Simulation summary

crystal & symmetry & system & functional & remark & result & experimental value \\
\hline
alpha-Mg2P2O7 & P21/c & - & hybrid DFT (HSE06) & - & calculated smallest valence-to-conduction band separation at the same k-point 7.33 eV & - \\
BaTiOF₄ & Pbcm & electron carriers & r2SCAN with spin–orbit coupling & The electrons are so heavy that they may hop rather than move in bands, which the calculation assumes & thermopower at 300 K for a doping level of 1e+18 cm⁻³ -756 μV/K; thermopower at 300 K for a doping level of 1e+19 cm⁻³ -557 μV/K; thermopower at 300 K for a doping level of 1e+20 cm⁻³ -358 μV/K; thermopower at 300 K for a doping level of 1e+21 cm⁻³ -152 μV/K & - \\
CuAu$_{2}$Zn$_{4}$ & R$\bar{3}$m & - & DFT (r2SCAN) & - & heat of formation -0.18 eV atom⁻¹ & - \\
TmBi$_{2}$O$_{4}$Br & P4/mmm & - & r2SCAN with spin–orbit coupling & - & S$_{undoped}$(900 K) with DOS scattering -933 μV/K & - \\
Ba$_{4}$YRe$_{2}$O$_{12}$ & R$\bar{3}$m & - & hybrid DFT (HSE06) & - & calculated smallest valence-to-conduction band separation at the same k-point 0.22 eV & - \\
K$_{3}$Ag$_{2}$ZnF$_{9}$ & C2/m & - & r2SCAN shifted to the HSE06 gap & - & refractive index (589 nm, 16° from c) 0.32; n(589 nm) at 15° from the a axis 0.16; RI at 589 nm (along b) 0.22 & - \\
CF$_{5}$NS$_{2}$ & P$\bar{1}$ & +2% (100) biaxial strain, out-of-plane dimension fixed & DFT-LDA & - & calculated bandgap 3.33 eV & - \\
Na$_{2}$C$_{2}$O$_{4}$ (sodium ethanedioate) & P2$_{1}$/c & CB electrons & HSE06 with spin–orbit coupling & - & thermopower at 600 K for a doping level of 1e+18 cm⁻³ -708 μV/K; thermopower at 600 K for a doping level of 1e+19 cm⁻³ -510 μV/K; thermopower at 600 K for a doping level of 1e+20 cm⁻³ -314 μV/K; thermopower at 600 K for a doping level of 1e+21 cm⁻³ -132 μV/K & - \\
Hf$_{3}$NiGa$_{2}$Al$_{3}$ & P$\bar{6}$2m & - & DFT (r2SCAN) & - & shortest Ni–Al bond length 2.51 Å; shortest Ga–Al bond length 2.58 Å; shortest Hf–Ni bond length 2.66 Å & - \\
InAlN$_{2}$ & Pna2$_{1}$ & substitutional magnesium on the aluminum site ($\mathrm{Mg_{Al}}$), host decomposition products as atomic reservoirs & r2SCAN with HSE06 band edges & further charges may be stable & formation energy for E$_{F}$ in the middle of the band gap 1.35 eV & - \\
LiMnCrO$_{4}$ & Imma & - & r2SCAN+U shifted to the HSE06 gap & - & n(0) 2.21; high-frequency dielectric constant 4.91; real refractive index (589 nm) 2.32; long-wavelength Δn 0.083; birefringence (λ = 589 nm) 0.107; direct absorption edge (α = 1 μm⁻¹) 3.13 eV & - \\
KV(SO$_{4}$)$_{2}$ & C2/m & - & r2SCAN+U & - & a-axis hole effective mass 3.7 m₀; hole effective mass along [010] 8.5 m₀ & - \\
(10$\bar{1}$7)-oriented ScHf$_{4}$N$_{5}$ surface & R$\bar{3}$m & - & DFT (r2SCAN) & - & surface energy γ 1.81 J/m² & - \\
hafnium disilicide/silicon(001) Schottky contact, with Ag segregation & - & - & DFT (r2SCAN) & - & interface energy E$_{int}$ 1.22 J/m² & - \\
MgHg2ZnSe4 & R3m & +2.4% uniaxial strain along [0001], other dimensions held & SevenNet-0 (machine-learned potential) & - & wavenumber of the lowest-lying optical phonon at the Brillouin zone centre (negative if imaginary) 22.64 cm⁻¹ & - \\
Ti (titanium) & Fmmm & - & DFT (r2SCAN) & metallic, and in good metals electrons carry most of the heat & B/G ratio 3.88; longitudinal speed of sound 5.32 km s⁻¹; v$_{t}$ 2.33 km s⁻¹; mean sound velocity v$_{m}$ 2.63 km s⁻¹; Debye temperature θ$_{D}$ 301 K; minimum lattice contribution to the thermal conductivity 0.82 W/mK & Ti (P63/mmc): transverse speed of sound 3.165 km/s (polycrystal, 298 K, ultrasonic), mean speed of sound 3.539 km/s (polycrystal, 298 K, Debye average of ultrasonic velocities); Ti (phase not stated): longitudinal speed of sound 6070 m/s (polycrystal, 293 K, isotropic, unbounded solid); Ti (α, hcp, P63/mmc): Debye temperature 426 K \\
Ba2TeSe & Pmmn & holes & HSE06 with spin–orbit coupling & - & peak τ-scaled power factor σS²/τ at 300 K under the constraint abs(S) ≥ 100 μV K⁻¹ 8.1 ×10¹⁰ W/(m K² s) & - \\
Ca & - & (0001) film, about 13 Å thick, with Cd for the outermost Ca & DFT (PBEsol) & - & nearest-neighbor distance averaged over all atoms 3.205 Å; thickness t measured between outermost atomic centres 7.757 Å; nearest-neighbour separation between a substitutional atom and the host film 3.205 Å & - \\
CsAgBr$_{2}$I & I4/mmm & - & MACE-MPA-0 (machine-learned potential) & - & atomic volume 37.2 Å^3/atom & - \\
C$_{3}$H$_{6}$N$_{8}$O$_{3}$ & P2$_{1}$/c & - & r2SCAN+rVV10 & - & electron effective mass along the b axis 2.5 m₀; electron effective mass at 4° from [101] 3.6 m₀; electron effective mass at 2° from [10$\bar{1}$] 5.8 m₀ & - \\
Sr2NpO5 & C2/c & - & hybrid DFT (HSE06) & - & calculated bandgap 4.10 eV & - \\
YMoB4 & Pbam & - & DFT (r2SCAN) & - & avg. Bader charge (Y) 1.77 e; avg. Bader charge (Mo) 0.73 e; avg. Bader charge (B) -0.62 e & - \\
SbF$_{5}$ (antimony(V) fluoride) & C2/c & - & r2SCAN+rVV10 and r2SCAN & - & electron Fröhlich parameter α$_{e}$ 4.09; E$_{b}$ (electron polaron) 192 meV; electron polaron mass 2.2 m₀; Fröhlich electron-phonon coupling parameter for holes 16.6; effective LO phonon energy ħω_LO 44 meV & - \\
CsS$_{2}$ & I$\bar{4}$2d & - & r2SCAN+rVV10 & - & nearest-neighbour S–S distance 2.06 Å; shortest Cs–S bond length 3.39 Å & - \\
Li2CeN2 & P-3m1 & - & DFT (r2SCAN) & - & ΔE$_{hull}$ 0.0 meV per atom; E$_{coh}$ 4.46 eV atom⁻¹; calculated density 5.02 g/cm³ & - \\
Ba2Pd3Zn5 & Ibam & - & DFT (r2SCAN) & - & zz component of the Ba electric-field-gradient tensor in its principal axis system -0.63 ×10²¹ V/m²; EFG asymmetry (Ba) 0.69; magnitude of the Ba quadrupole coupling constant 3.59 MHz; maximum barium nuclear quadrupole resonance (NQR) frequency 1.93 MHz & - \\
BaCu$_{2}$P$_{2}$S$_{6}$ & P$\bar{1}$ & - & DFT (r2SCAN) & - & barycentre of the filled part of the S 3p band referenced to the valence band edge E$_{v}$ -3.46 eV & - \\
Au$_{2}$NiAl & P4/mmm & - & DFT (r2SCAN) & - & magnitude of the Al quadrupole coupling constant 2.38 MHz; maximum aluminum nuclear quadrupole resonance (NQR) frequency 0.713 MHz & - \\
PdFeOTe & Pmmn & ++−− spin pattern & hybrid DFT (HSE06) & - & calculated bandgap 0.00 eV & - \\
Hf2NiAl3 & R-3m & - & RPA on RPBE's orbitals, for r2SCAN's lowest face & - & surface energy in the random phase approximation 2.01 J/m² & - \\
YPd$_{2}$GaSi & P4/nmm & - & DFT (r2SCAN) & - & electronic DOS at the Fermi energy 0.51 per eV per atom & - \\
(011)-oriented Ag$_{2}$AsSe$_{3}$ surface & Imm2 & - & DFT (r2SCAN) & - & surface energy γ 0.20 J/m² & - \\